[LDA] Mg2ZnCd2S5 (Imm2) (remark: doubtful: it includes the strain energy of another functional's geometry): ΔH_mix relative to Mg2Zn3S5 (Imm2) and Mg2Cd3S5 (Imm2) = 1.702 meV per atom
[r²SCAN+rVV10] a-Te-Ge-As-Sb (24 at.% Ge, 10 at.% As and 8 at.% Sb, balance Te) (remark: a learned potential made the glass; this method failed its lab check; its conductivities tend to be low): Allen-Feldman thermal conductivity at 600 K = 0.139 W m-1 K-1
[r2SCAN] PuRhP (P63/mmc): magnetic moment per atom = 0.00 μ_B/atom
[r2SCAN] Rb3Np2O5F2 (I4/mmm): Np–O nearest-neighbor distance = 2.16 angstrom, Np–F nearest-neighbor distance = 2.36 angstrom, Rb–F nearest-neighbor distance = 2.80 angstrom, Rb–O nearest-neighbor distance = 3.03 angstrom
[r2SCAN] Ni8RuRh2 (C2/m): magnetic moment per atom = 0.86 μ_B/atom
[r²SCAN+rVV10] C16H6O8Zn2 (C2/c), (110) surface, ending in O over O and H, from the bulk band edges: E_vac − E_CBM = 3.08 eV
[r2SCAN] cubic scandia (Ia-3, No. 206), (Si_Sc–N_O) defect complex: binding energy Eb (isolated defects minus complex) for (N_O–Si_Sc)^2- formed from N_O^- + Si_Sc^- = 0.48 eV
[r2SCAN] orthorhombic Co3B2 (Cmmm, No. 65): maximum magnetic moment on an individual atom = 1.71 Bohr magnetons, μ0M = 1.01 T, absolute spin polarisation at the Fermi level = 28 %, energy of the lowest non-ferromagnetic order relative to the ferromagnetic state = 22 meV per magnetic atom
[r²SCAN shifted to the HSE06 gap] tetragonal Ca2IrH5 (I4mm, No. 107): n⊥c (λ = 589 nm) = 2.57, nc(589 nm) = 2.80
[r2SCAN] tetragonal Tl3Cd2F7 (I4/mmm, No. 139): E_f = -2.18 eV atom⁻¹
[r2SCAN] CsRhCdH6 (P312): Rh–H nearest-neighbor distance = 1.65 angstrom, Cd–H nearest-neighbor distance = 2.10 angstrom, Cs–H nearest-neighbor distance = 2.86 angstrom
[PBEsol] cubic TiTaMoRh (F-43m, No. 216): average band velocity magnitude at EF = 3.756 10⁵ m/s, arithmetic mean of the Voigt and Reuss shear moduli = 104.8 GPa, Hill-averaged Young's modulus = 273.2 GPa, C11 = 418.7 GPa, C12 = 138.0 GPa, C44 = 86.05 GPa
[G₀W₀@r²SCAN] tetragonal Pb4Ga4GeS12 (P-421c, No. 114), single point on the r2SCAN geometry: calculated minimum vertical gap between the valence and conduction bands = 3.59 eV; vs experiment: band gap 2.35 eV (optical spectrum)
[HSE06] monoclinic CuCo3(PO4)4 (Pm, No. 6): largest magnitude of the magnetisation integrated over one Co-centred atomic sphere = 3.11 Bohr magnetons, largest magnitude of the magnetisation integrated over one O-centred atomic sphere = 0.14 Bohr magnetons
[r2SCAN] Y3NbPd12 (P4/mmm): modulus of rigidity (G) = 71.2 GPa, Young's modulus of elasticity = 185 GPa, Poisson's ratio ν = 0.30, volumetric mass density = 10.2 g/cm3, bulk modulus B = 152 GPa, A^U = 0.17
[r2SCAN] tetragonal CuZn2MnSe4 (I-42m, No. 121): resistivity × MFP, worst axis = 53.3 ×10⁻¹⁶ Ω m², spin polarization of the current = 100 %
[r2SCAN] rhombohedral ZnTeF6 (R-3, No. 148): mean Bader charge on zinc atoms = 1.56 e, mean Bader charge on tellurium atoms = 2.80 e, mean Bader charge on fluorine atoms = -0.73 e
[r2SCAN] monoclinic Cs2RbGaOS2(11-1) surface (P21/c, No. 14): surface IP = 3.50 eV
[r2SCAN] Hf2GaSi (P21/m): magnetic moment per atom = 0.00 μ_B/atom
[HSE06 + spin-orbit coupling] monoclinic La2O2(O2) (C2/m, No. 12), n-type carriers: peak thermoelectric power factor per relaxation time at room temperature for a thermopower magnitude of 100 μV/K or more = 8.7 ×10¹⁰ W/(m K² s)
[r2SCAN] orthorhombic SrMgAuGa2 (Imm2, No. 44): g(EF) = 0.40 per eV per atom
[HSEsol] SrGa2Te2Se2 (Cccm): calculated VBM–CBM gap = 1.76 eV
[r²SCAN, against HSE06's band edges] Na2Li2Zn3S5 (R3m), P on S's site: energy of the defect's acceptor level (E_VBM = 0) = 0.90 eV, deepest defect level measured from the nearest band edge = 0.90 eV, classical capture barrier = 1.64 eV
[r²SCAN+D3(BJ)-ATM] orthorhombic Mg3Cd4ZnO8 (Pmm2, No. 25), neutral V_Cd center (site 2 of 3), periodic cell with 32 atoms (remark: doubtful: the moment doesn't fit the electron count, so bands are partly filled on this k-mesh): total spin moment ms of the cell = 1.75 Bohr magnetons, maximum local spin moment = 0.246 Bohr magnetons
[r2SCAN] orthorhombic phosphorus oxynitride (Pca21, No. 29): bulk modulus B = 34 GPa; vs experiment: PON (cristobalite-type, I-42d): bulk modulus 80 GPa (298 K, rough Birch-Murnaghan fit to all P-V data, including above the 12-20 GPa transition, synchrotron X-ray diffraction compression)
[r²SCAN with HSE06 band edges] a-SiO2–Ga3Cu interface (remark: a learned potential made the glass; doubtful): φBp = 5.156 eV
[HSE06 + spin-orbit coupling] rhombohedral Bi3O3S (R-3, No. 148), mobile holes (h⁺): Seebeck coefficient at 900 K and a carrier concentration of 1e+18 cm⁻³ = 1 uV/K, Seebeck coefficient at 900 K and a carrier concentration of 1e+19 cm⁻³ = 1 uV/K, Seebeck coefficient at 900 K and a carrier concentration of 1e+20 cm⁻³ = 2 uV/K, Seebeck coefficient at 900 K and a carrier concentration of 1e+21 cm⁻³ = 13 uV/K
[r²SCAN+rVV10] monoclinic hafnium pentatelluride (Cm, No. 8): E_f = -0.46 eV atom⁻¹
[r²SCAN with HSE06 band edges] tetragonal Ta4Co5As5 (I-4, No. 82), C_As center, 8g position, fractional coordinates 0.09, 0.21, 0.75, growth environment where the defect forms most readily: formation energy at the VBM for charge state +1 = 3.75 eV, formation energy at the VBM for charge state 0 = 4.32 eV, formation energy at the VBM for charge state -1 = 5.41 eV
[HSE06] orthorhombic TiPSe (Immm, No. 71): calculated VBM–CBM gap = 0.00 eV
[r2SCAN] thortveitite-type scandium disilicate: volumetric mass density = 3.39 g/cm3, E_compound − E_competing phases = -31 meV per atom, cohesive energy per atom = 6.83 eV atom⁻¹; vs experiment: density 3.39 g/cm³
[r2SCAN] trigonal Nb3WFe8 (P3m1, No. 156): μ0M = 1.35 T, spin polarization ratio at the Fermi level = 36 %